Computed values

Q: What does r2SCAN+rVV10 give for RbFeNbTe3 (P21/m)?
A: The total magnetic moment per atom is 0.33 μB/atom.

Q: What does r2SCAN+U give for MgW4O12 (P1)?
A: The total magnetic moment per atom is 0.00 μB/atom.

Task: estimate the r2SCAN+SOC result for L12 VPt3 (uniaxial strain ∥ [111]: -1%) (remark: doubtful).
Answer: total magnetic moment per atom 0.34 μB/atom
Experiment gives unstrained VPt3 (Cu3Au type, Pm-3m) a saturation moment per atom of 0.0253 μB (atomically ordered).

Task: estimate the DFT-r2SCAN result for Gd3SbO3 (C2/m, No. 12).
Answer: total magnetic moment per atom 0.00 μB/atom

Q: What does DFT-r2SCAN give for Na3Mg2NpO6 (C2/m)?
A: The total magnetic moment per atom is 0.17 μB/atom.

Q: What does DFT-r2SCAN give for ScMn6Ga2Ge4 (P-6m2)?
A: The total magnetic moment per atom is 0.00 μB/atom.

Q: What does r2SCAN+rVV10 give for rhombohedral LaFeO3 (R-3c, No. 167) (biaxial ε_∥ = -1.2%, (0001) plane)?
A: The total magnetic moment per atom is 0.93 μB/atom.
In the lab, unstrained LaFeO3 (orthorhombic perovskite, Pnma) shows a saturation moment per atom of 0.0088 μB (single crystal, in a saturating field, weak ferromagnetic moment of canted antiferromagnet, bulk).

Task: estimate the DFT-r2SCAN result for YU2O7 (R-3m, No. 166).
Answer: total magnetic moment per atom 0.10 μB/atom

Task: estimate the DFT-r2SCAN result for Fe2CoGe (P4/mmm, No. 123).
Answer: total magnetic moment per atom 1.83 μB/atom
As measured, Fe2CoGe (F-43m) has a saturation moment per atom of 1.25 μB (polycrystal, 5 K, SQUID magnetometry at 5 T).

Q: What does DFT-r2SCAN give for PtHf23N12 (Pmm2, No. 25)?
A: The total magnetic moment per atom is 0.00 μB/atom.

Task: estimate the DFT-r2SCAN result for a thin (100)-oriented layer of Na3CrO4 (thickness: approx. 10 Å, indexing: ordered cell, substitution: S for outermost O).
Answer: total magnetic moment per atom 0.12 μB/atom

Task: estimate the DFT-r2SCAN result for AlCrS3 (Pnma, No. 62).
Answer: total magnetic moment per atom 0.00 μB/atom

Task: estimate the DFT-r2SCAN result for Y2MnAuC (P4/mmm, No. 123).
Answer: total magnetic moment per atom 0.00 μB/atom

Task: estimate the DFT-r2SCAN result for Ca4Bi6O13 (Amm2, No. 38).
Answer: total magnetic moment per atom 0.00 μB/atom

Task: estimate the r2SCAN+rVV10 result for tetragonal Nb5Ge3.
Answer: total magnetic moment per atom 0.00 μB/atom

Task: estimate the DFT-r2SCAN result for Mn2Co3Pt7 (P-3m1, No. 164).
Answer: total magnetic moment per atom 1.30 μB/atom

Q: What does r2SCAN+U give for BaMn(SeO4)2 (R-3, No. 148)?
A: The total magnetic moment per atom is 0.42 μB/atom.

Q: What does DFT-PBEsol give for ilmenite-type MnSnO3 (remark: not the ground state)?
A: The total magnetic moment per atom is 1.00 μB/atom.

Task: estimate the DFT-HSE06 result for MnGe4S5 (I4, No. 79) (remark: not the ground state).
Answer: total magnetic moment per atom 0.50 μB/atom

Task: estimate the r2SCAN+SOC result for SmSF (P4/nmm, No. 129).
Answer: total magnetic moment per atom 1.66 μB/atom

Q: What does DFT-HSE06 give for beta-NaFeO2-type MgSiN2?
A: The total magnetic moment per atom is 0.00 μB/atom.

Task: estimate the MS2 result for L12 Pt3Sn (Pm-3m, No. 221).
Answer: total magnetic moment per atom 0.00 μB/atom

Q: What does r2SCAN+rVV10 give for MnPt3Se8 (R-3m, No. 166)?
A: The total magnetic moment per atom is 0.00 μB/atom.

Q: What does BEEF-vdW give for D03 Fe3Ga (Fm-3m, No. 225)?
A: The total magnetic moment per atom is 1.69 μB/atom.